Calculated properties

GGA-PBEsol gives La2O2Te [I4/mmm] (+1.5% biaxial strain in the (001) plane) a lattice constant a of 4.143 Å, a lattice constant c of 12.79 Å, a density of 6.614 g/cm³, a mean distance to the nearest neighbour of 2.613 Å, a shortest distance from La to its first shell of neighbours of 2.374 Å and a longest distance from La to its first shell of neighbours of 2.374 Å. In the lab, unstrained La2O2Te (I4/mmm) shows a = 4.113, c = 13.08 Å (diffraction). GGA-PBEsol predicts that A15 Mo3Pt has a Poisson's ratio (Hill average) of 0.352, a longitudinal speed of sound in a polycrystal of 5.651 km/s, a transverse speed of sound in a polycrystal of 2.702 km/s and an elastic Debye temperature of 365.0 K. GGA-PBE gives Ru3Ag [No. 123] an energy of formation of 0.36 eV/atom. PET-OMat-S (machine-learned potential) gives Ga2AlP2Sb [No. 119] a lowest optical phonon at the zone centre (negative if imaginary) of 65.80 cm⁻¹, a mean lattice thermal conductivity at 300 K of 16.45 W/(m K), a lattice thermal conductivity across the c axis at 300 K of 19.11 W/(m K) and a mean lattice thermal conductivity at 300 K with a single isotope of each element of 16.71 W/(m K).